First-principles data

In2S2Se (space group R-3m)
functional: rev-vdW-DF2
cell volume per atom: 23.5 Å3/atom

Mg3Rh4W (space group I4/mmm)
functional: DFT (r2SCAN)
bulk modulus B_0: 163 GPa

CuHoO8W2 (space group P2/c)
functional: DFT (r2SCAN)
K/G: 2.89
compressional wave velocity: 4.23 km/s
transverse acoustic velocity: 2.06 km/s
Debye velocity: 2.31 km/s
Θ_D: 300 K
κ_ph,min: 0.88 W/(m K)

M'-type LuO4Ta
functional: DFT (r2SCAN)
ρ: 9.719 g/cm3
mean NN distance: 1.972 Å
length of lattice vector a: 5.070 Å
unit cell dimension b: 5.421 Å
unit-cell parameter c: 5.251 Å
interaxial angle β in the conventional cell: 96.14 deg
experiment: a = 5.237, b = 5.424, c = 5.058 Å (M'-type fergusonite, P2/a, ceramic, P2/a setting, powder XRD, on the paper's own axes); LuO4Ta (phase not stated): density = 9.75 g/cm³

AgCa2Sn5 (space group I-42m)
functional: DFT (r2SCAN)
DOS at E_F with SOC: 0.42 per eV per atom

Na4PmTe8Tm3 (space group R-3m)
functional: r2SCAN+rVV10
enthalpy of formation: -1.55 eV/atom

Fe2NbRh3 (space group P4/mmm)
functional: DFT (r2SCAN)
enthalpy of formation: -0.36 eV/atom

CuPd2Sc (space group Fmmm)
functional: DFT-PBEsol
density of electronic states g(E) within roughly 0.4 eV on either side of the Fermi level: 0.333 states/eV per atom

Ba2ScInSe5 (space group Cmc21)
functional: hybrid DFT (HSE06)
theoretical E_gap: 2.19 eV

C18H12CuIN6S2 (space group P-1)
functional: r2SCAN+rVV10
electron density-of-states effective mass: 8.1 m₀
effective DOS N_c (T = 300 K): 5.8e+20 per cm³
energy offset of the second conduction band from the first: 0.13 eV
hole density-of-states effective mass: 17 m₀
valence-band effective DOS at 300 K: 1.7e+21 per cm³
energy offset between the first and second valence bands: 0.04 eV

TiMo3N3 (space group Pm-3m)
functional: DFT (r2SCAN)
cell volume per atom: 10.8 Å3/atom

C6Eu (space group P63/mmc)
functional: DFT (r2SCAN)
C–C nearest-neighbor distance: 1.44 Å
d_NN(Eu–C): 2.79 Å

GaMn2S4 (space group Fd-3m)
functional: hybrid DFT (HSE06)
theoretical single-spin-channel band gap: 1.49 eV

F6HgKLi (space group P312)
functional: hybrid DFT (HSE06)
theoretical E_gap: 0.00 eV

ordered ZnSe0.5S0.5 (space group R3m), Ce atom occupying a Zn lattice site, site 3a at 0 0 0.49, in the growth that favours it most
functional: r2SCAN with HSE06 band edges
remark: further charges may be stable
formation energy at the VBM for charge state +2: 0.34 eV
formation energy at the VBM for charge state +1: 0.21 eV
formation energy at the VBM for charge state 0: 2.76 eV

Ca2ZnSi3 (space group Fmmm)
functional: DFT (r2SCAN)
shear elastic modulus: 49.5 GPa
E: 119 GPa
Poisson's ratio ν: 0.21
ρ: 3.08 g/cm3
B: 63.3 GPa
A_U: 0.39